Calculated properties

NaPdIn4 [Pmma, No. 51]
functional: a learned potential, quasi-harmonic to first order, at constant pressure, on a structure that the potential relaxed and DFT didn't
constant-pressure heat capacity at 300 K from a machine-learning potential: 152.4 J/(mol K)

Ta3AsTe3 [P63/m, No. 176], element: Te
functional: r²SCAN, harmonic, at constant volume
harmonic vibrational heat capacity at 298 K calculated with r2SCAN: 167.3 J/(mol K)

BeFeF4 [I41/amd]
functional: a learned potential, harmonic, at constant volume, on a structure that the potential relaxed and DFT didn't
MLIP harmonic CV(298 K): 114.0 J/(mol K)

A15 V3Sb [Pm-3n]
functional: PET-OMAD-S (machine-learned potential)
lowest q = 0 optical phonon frequency ν_opt (minus sign if imaginary): 115.7 cm-1
αV/3 (300 K): 8.727 10⁻⁶/K
Grüneisen coefficient at a temperature of 300 K: 1.776
constant-pressure heat capacity at 300 K: 92.20 J/(mol K)
S at 298.15 K: 106.36 J/(mol K)

L12 hafnium trialuminide (HfAl3)
functional: DFT (LDA)
lowest q = 0 optical phonon frequency ν_opt (minus sign if imaginary): 202.7 cm-1
αV/3 (300 K): 11.12 10⁻⁶/K
Grüneisen coefficient at a temperature of 300 K: 1.673
constant-pressure heat capacity at 300 K: 92.36 J/(mol K)
S at 298.15 K: 106.56 J/(mol K)

Pt [Fm-3m], at 2.5 GPa
functional: DFT-PBEsol
αV/3 (300 K): 7.844 10⁻⁶/K
Grüneisen coefficient at a temperature of 300 K: 2.535
constant-pressure heat capacity at 300 K: 25.70 J/(mol K)
S at 298.15 K: 40.34 J/(mol K)
observed: Pt (Fm-3m) at ambient pressure: linear thermal expansion coefficient 8.9 10⁻⁶/K (298 K, bulk), Grüneisen parameter 2.63 (at normal volume (V/V0 = 1)), standard entropy 41.6 J/(mol K) (298.15 K, evaluated compilation); Pt (face centered cubic, Fm-3m) at ambient pressure: heat capacity 25.4 J/(mol K) (298 K)